First-principles data

Within EAM (force field), TiAu<sub>4</sub> (I4/m, tetragonal) is found to have a cell volume per atom of 17.4 Å3/atom. TlHg<sub>2</sub>SbTe<sub>4</sub> (R-3m, rhombohedral) was studied in HSE06, where its calculated E<sub>g</sub>^dir equals 1.10 eV. Within PBEsol, Hf<sub>2</sub>CO (P-3m1, trigonal) is found to have an E<sub>form</sub> of -1.77 eV/atom. Within r2SCAN, Tm<sub>4</sub>N<sub>2</sub>S<sub>3</sub> (C2/m, monoclinic) is found to have a ρ of 7.33 g/cc and an energy above the convex hull of competing phases of -11 meV atom⁻¹. NiTi2 (P-3m1) was studied in MACE-MPA-0 (machine-learned potential), where its softest optical mode frequency at q = 0 (negative if unstable) equals 50.78 cm^-1. Within r2SCAN, Y2MnS4 (Fd-3m) is found to have a calculated bandgap of 1.87 eV. KLa<sub>5</sub>In<sub>2</sub>N<sub>2</sub> (Pmma, orthorhombic) was studied in PBE, where its cell volume per atom equals 28.2 Å3/atom. Within r2SCAN, MgNi4Si (Cmmm) is found to have a bulk modulus of 167 GPa. Experiment gives ZrAl2 (P63/mmc) a formation enthalpy of -169 kJ/mol (at 298 K, by solution calorimetry). Within r2SCAN, C14 ZrAl<sub>2</sub> (P6<sub>3</sub>/mmc, hexagonal) is found to have an E<sub>form</sub> of -0.61 eV/atom. Within PBEsol, In<sub>2</sub>GaN<sub>3</sub> (P-3m1, trigonal) (+3% (0001) biaxial strain) is found to have a softest optical mode frequency at q = 0 (negative if unstable) of 29.26 cm^-1. Within r2SCAN+rVV10, Pb<sub>2</sub>IF<sub>3</sub> (P4/nmm, tetragonal) is found to have a total (electronic + ionic) dielectric constant of 37.9. Eu3GaO6 (Cmc21) was studied in r2SCAN, where its calculated bandgap equals 0.35 eV. beta-LiAl (Fd-3m, cubic) (uniaxial [111] strain of -3%) was studied in PET-OMat-S (machine-learned potential), where its cell volume per atom equals 15.5 Å3/atom. Experimentally, NaRhO2 (R-3m) has a volume of 10.75 Å³/atom (diffraction). Within PBEsol, O3-NaRhO<sub>2</sub> is found to have a cell volume per atom of 10.7 Å3/atom. Within PBEsol, fully quasi-harmonic, CsWSbO<sub>6</sub> (Ima2, orthorhombic) is found to have a PBEsol orientation-averaged coefficient of linear thermal expansion α at 300 K in the full quasiharmonic approximation of 4.9 ppm/K. Within r2SCAN, K<sub>2</sub>GeO<sub>2</sub>S (C2/m, monoclinic) is found to have a magnetization M of 0.00 μB per atom. La3SbO3F3 (R3m) was studied in r2SCAN+rVV10, where its E<sub>form</sub> equals -3.74 eV/atom. Within r2SCAN+rVV10, Ni<sub>5</sub>SiSe<sub>2</sub> (I4/mmm, tetragonal) is found to have a magnetization M of 0.00 μB per atom. Experiment gives LaCoO3 (R-3c) a density of 7280 kg/m³, or 7.28 g/cm³ (298 K, from lattice constants). cubic perovskite LaCoO<sub>3</sub> was studied in r2SCAN, where its ρ equals 7.50 g/cc and its atomization energy per atom equals 5.95 eV/atom. Within DD-RSH-CAM with spin-orbit coupling, RbGeH<sub>3</sub> (P2<sub>1</sub>/m, monoclinic) is found to have an offset of the lowest direct gap above the band gap calculated with DD-RSH-CAM of 0.18 eV. Measurements on LiMnBO3 (P-6) find a volume of 10.11 Å³/atom (diffraction). hexagonal LiMnBO<sub>3</sub> was studied in PBE, where its cell volume per atom equals 10.2 Å3/atom. NaAlGe<sub>3</sub>O<sub>8</sub> (Cm, monoclinic) was studied in r2SCAN, where its magnetization M equals 0.00 μB per atom. Within r2SCAN, MoAlSi (P3<sub>1</sub>12, trigonal) is found to have a bulk modulus of 190 GPa. ThAlH (Cmcm, orthorhombic) (wavelength: 633, thickness: 10) was studied in r2SCAN+rVV10, from the optical spectrum, where its plasma frequency of the Drude term equals 2.95 eV. Within r2SCAN, Ta<sub>2</sub>NbC<sub>3</sub> (I4/mmm, tetragonal) is found to have an in-plane ρλ product of 6.838 10⁻¹⁶ Ω m², a bulk resistivity × MFP, c direction of 21.53 10⁻¹⁶ Ω m², a ν (Hill average) of 0.209, a longitudinal acoustic velocity (polycrystalline average) of 7.283 km s⁻¹, a v<sub>t</sub> (polycrystal) of 4.416 km s⁻¹ and a Debye temperature from elastic constants of 650.2 K. Within r2SCAN+D4, H<sub>2</sub>S<sub>3</sub>Cl<sub>3</sub>F<sub>3</sub> (P1, triclinic) is found to have a magnetization M of 0.00 μB per atom. Within mBJ, InAl<sub>2</sub>P<sub>2</sub>Sb (I-4m2, tetragonal) is found to have a direction-averaged hole mass m<sub>h</sub> (harmonic mean) of 0.295 mₑ. Within r2SCAN, Ba2YTi3O8 (P4/mmm) is found to have a cell volume per atom of 12.8 Å3/atom. Cu4SnN4 (P-43m) was studied in PET-MAD-S 1.6 (machine-learned potential), where its cell volume per atom equals 11.7 Å3/atom. Within vdW-DF3-opt2, LuSeI (Pmmn, orthorhombic) is found to have a calculated E<sub>g</sub>^dir of 1.93 eV. Within r2SCAN, Na<sub>5</sub>Ir<sub>2</sub>(HF<sub>2</sub>)F<sub>10</sub> (P-1, triclinic) is found to have an E<sub>form</sub> of -2.28 eV/atom. ilmenite-type ZnGeO<sub>3</sub> was studied in r2SCAN, averaged at 300 K, where its mean hole effective mass m<sub>h</sub>* equals 3.05 mₑ.